compound  symmetry  case  functional  remark  result  measured
tetragonal BaTe2(100) on orthorhombic Te2SO7(010)  -  -  r2SCAN+rVV10  -  work of interfacial separation 0.18 J m-2; shortest distance across the interface 2.75 Å; interface dipole Δ -0.36 eV  -
C18H20MnN4O8  P-1  -  HSE  -  ε_inf 2.75; refractive index 1.66; birefringence δ 0.318; R (below Eg) 0.061; αe 40.8 Å³ per formula unit  -
LaAlxY1−xO3 (x = 0.25)/LaScO3 heterojunction, pseudomorphic on LaScO3(001)  -  -  a dielectric-dependent hybrid + SOC  -  valence band step from LaScO3 to LaAl0.25Y0.75O3 0.0655 eV; calculated band gap Eg of LaAl0.25Y0.75O3 6.65 eV; calculated band gap Eg of LaScO3 6.17 eV  -
C7H19Cl2IrOP2  Pc, No. 7  -  r2SCAN+rVV10  -  electron occupation of the 5d subshell per iridium atom 7.6; DOS-weighted average of E − E_VBM over occupied Ir 5d states -2.50 eV; electron occupation of the 1s subshell per hydrogen atom 0.6; DOS-weighted average of E − E_VBM over occupied H 1s states -4.50 eV; electron occupation of the 2p subshell per carbon atom 3.3; DOS-weighted average of E − E_VBM over occupied C 2p states -4.56 eV  -
InGeTe  R-3m, No. 166  -  rev-vdW-DF2  -  cell volume per atom 32 Å³/atom  -
Ag6IrF12  R-3, No. 148  -  r²SCAN  -  average self-force constant of Ag 97 N/m; average self-force constant of Ir 794 N/m; average self-force constant of F 84 N/m  -
LaAg2F6  C2/m, No. 12  -  r²SCAN  -  dNN(Ag–F) 2.13 Å; dNN(La–F) 2.52 Å  -
Y8RhGa3  P63mc, No. 186  -  r²SCAN  -  Fermi-level DOS projected onto Y 4d orbitals (per eV per Y atom) 0.095; Fermi-level DOS projected onto Rh 4d orbitals (per eV per Rh atom) 0.036; Fermi-level DOS projected onto Ga 4s orbitals (per eV per Ga atom) 0.002; Fermi-level DOS projected onto Ga 4p orbitals (per eV per Ga atom) 0.033  -
Mn3CdGe2  P6/mmm, No. 191  -  HSE03  -  calculated electronic band gap 0.0 eV  -
Pr2Si2O7  P21/c  -  r²SCAN  -  shear modulus G 40 GPa; modulus of elasticity in tension 105 GPa  -
Mg5Sn3  Cmmm, No. 65  119Sn Mössbauer spectrum  r²SCAN  -  average isomer shift relative to CaSnO3 or SnO2 2.19 mm/s  -
Sc2PSe  P4/mmm  -  WC  -  electronic DOS in a window of about ±0.2 eV centered on the Fermi energy 0.388 states/eV per atom; Fermi velocity averaged over the Fermi surface 6.342 10⁵ m/s  -
Ti2AgZnGa2  P-6m2, No. 187  at 12 GPa  PET-OMAD-S (machine-learned potential)  -  lowest Γ-point phonon frequency excluding acoustic modes (imaginary reported as negative) 78.76 cm⁻¹  -
Ni3CoSe8  C2/m, No. 12  -  r2SCAN+rVV10  -  electron occupation of the 3d subshell per nickel atom 8.6; occupied Ni 3d band center relative to the Fermi level -2.82 eV; electron occupation of the 3d subshell per cobalt atom 7.7; occupied Co 3d band center relative to the Fermi level -1.91 eV; electron occupation of the 4p subshell per selenium atom 4.3; occupied Se 4p band center relative to the Fermi level -3.68 eV  -
Cs2HfF6  P-3m1, No. 164  native fluorine interstitial  r2SCAN with HSE06 band edges  further charges may be stable  E_ZPL (electron capture, initial charge 0) 5.28 eV; relaxation energy for electron capture in charge state 0 2.39 eV; mean phonon energy Eph for capture of an electron by the 0 charge state 59 meV; lower limit of the Huang-Rhys parameter for electron capture at q = 0 40.5; classical NMP barrier (e⁻ capture, initial charge state 0) 0.87 eV; luminescence band maximum for radiative capture of an electron by the defect with charge 0 2.88 eV  -
TaMn2  P63/mmc, No. 194  -  r²SCAN  -  E_f -0.1 eV per atom  formation enthalpy = -43 kJ/mol (by direct synthesis calorimetry)
tetragonal SrHfO3  I4/mcm, No. 140  +2% biaxial strain in the (001) plane  GGA-PBEsol  -  total (electronic + ionic) dielectric constant 122  unstrained SrHfO3 (Pnma): static permittivity = 19 (approximate value)
tetragonal Bi2O2Se(103) on cubic AlAs(110)  -  -  r2SCAN+rVV10  -  work of interfacial separation 1.20 J m-2; shortest distance across the interface 1.73 Å; interface dipole Δ -0.91 eV  -
C14H8AsF8N3S  C2/c, No. 15  -  r2SCAN+rVV10  -  calculated electronic band gap 1.5 eV  -
Sc4Zn3Al  R-3m, No. 166  -  r²SCAN  -  E_f -0.4 eV per atom  -
Ti3MoZn  Cmcm  -  r²SCAN  -  mean Bader atomic volume of titanium 12.7 Å3; mean Bader atomic volume of molybdenum 23.0 Å3; mean Bader atomic volume of zinc 17.4 Å3  -
HfZn2Al(100)  P4/mmm, No. 123  -  GGA-PBEsol  -  surface energy σ 2.0 J m-2  -
amorphous Ge32S38Te30  -  -  r2SCAN+rVV10  a learned potential made the glass; its conductivities tend to be high  Cahill-Pohl minimum thermal conductivity at 300 K 0.31 W m⁻¹ K⁻¹; high-temperature minimum thermal conductivity (Cahill model) 0.32 W m⁻¹ K⁻¹; P-wave velocity VP 2.58 km s⁻¹; shear wave velocity 1.46 km s⁻¹  -
NaGaSn2Br6  R3  -  r2SCAN + SOC  -  magnitude of the valence-band spin splitting 23 meV; valence-band spin-splitting coefficient α 0.34 eV Å; conduction band spin-splitting energy 180 meV; spin-splitting coefficient αCB 0.88 eV Å  -
h-BN  P63/mmc, No. 194  defect pair of an aluminum-for-boron substitution and a boron antisite on the nitrogen site  HSE  Al_B–B_N(+4) may not be converged; shallow levels aren't counted  most positive stable charge state 4 e  -
LaRhIrSnP  P4/nmm, No. 129  -  r²SCAN  -  elastic tensor component C11 226 GPa; elastic tensor component C12 124 GPa; elastic tensor component C13 112 GPa; elastic tensor component C33 225 GPa; elastic tensor component C44 72.3 GPa; elastic tensor component C66 101 GPa  -
C8H12N6NiO2S2  P21/c  -  r2SCAN+rVV10  -  O quadrupolar coupling magnitude 10.4 MHz; highest pure quadrupole resonance frequency of oxygen 3.07 MHz; main component Vzz of the EFG tensor at S -20.3 ×10²¹ V/m²; S-site field-gradient asymmetry parameter 0.36; S quadrupolar coupling magnitude 34.1 MHz; highest pure quadrupole resonance frequency of sulfur 17.4 MHz  -
CaAgF4  C2/c, No. 15  neutral native fluorine interstitial, 24-atom cell  HSEsol  -  calculated width of the largest electronic gap close to EF 3.034 eV; calculated highest occupied to lowest unoccupied eigenvalue gap 0.847 eV; net spin magnetisation per cell 1 μB; max. atomic spin moment ms 0.636 μB  -
PaCuPO  P4/nmm, No. 129  -  r²SCAN  -  unscreened Drude plasma energy 1.76 eV; lowest of the three principal unscreened plasma energies 1.36 eV; energy of the lowest-lying plasmon 16.62 eV; solar energy absorption of an opaque layer 58 %; visible transmittance T_vis at a film thickness of 10 nm 25 %; energy width ΔE of the hyperbolic window 0.00 eV  -
MnIn2Se2S2  C2, No. 5  -  r2SCAN+rVV10 and PBEsol+U  -  total (electronic + ionic) dielectric constant 10  -
Sr2CuO2(CO3)  I4/m  -  r2SCAN+U  -  calculated electronic band gap 1.2 eV  -
Rb4Ce3NpS8  R-3m, No. 166  -  r2SCAN+rVV10  -  magnetic polarization J 0.17 T  -